crystal & symmetry & functional & bulk modulus [GPa] & measured \\
\hline
double perovskite Ba₂YBiO₆ & Fm3̄m & r²SCAN & 128 & - \\
Ta₄VCo₅ & P4/mmm & MACE-MPA-0 (machine-learned potential) & 197 & - \\
CdNiAlO₄ & C2/c & r²SCAN & 180 & - \\
γ-CsPbI₃ & - & r²SCAN & 13 & bulk modulus 14 GPa (powder, synchrotron XRD in a diamond anvil cell) \\